First-principles data

According to r2SCAN, La₂CuIn₃ (space group Pmm2) has a B_0 of 59 GPa.
According to r2SCAN, CaLaB12 (space group Fm-3m) has a B_0 of 169 GPa.
According to vdW-DF3-opt2, L12 ScAl₃ has a B_0 of 89 GPa. When it is measured, the bulk modulus is 91.5 GPa (L12 ordered cubic, 298 K).
At the r2SCAN level, Mn2RhPt (space group I4/mmm) shows a B_0 of 165 GPa.
At the r2SCAN level, TiMo11 (space group Cmmm) shows a B_0 of 258 GPa.
At the r2SCAN level, HfNb₂Mo (space group Immm) shows a B_0 of 167 GPa.
At the AM05 level, rock-salt AgCl (space group Fm3̄m) shows a B_0 of 50 GPa. In the lab, it shows a bulk modulus of 42 GPa (300 K, isothermal, from elastic constants).
At the r²SCAN+rVV10 level, C₁₄H₂₄Cu₂O₁₈ (space group P1̄) shows a B_0 of 23 GPa.
According to r2SCAN, Na₄Li₅(BO₃)₃ (space group C2/c) has a B_0 of 70 GPa.
According to r²SCAN+rVV10, Sn₈Te₄Se₃S (space group R3̄m) has a B_0 of 52 GPa.
According to r²SCAN+rVV10, Y₆Sb₅Te (space group C2/m) has a B_0 of 66 GPa.
At the r²SCAN+rVV10 level, C10H10N4O (space group Cc) shows a B_0 of 14 GPa.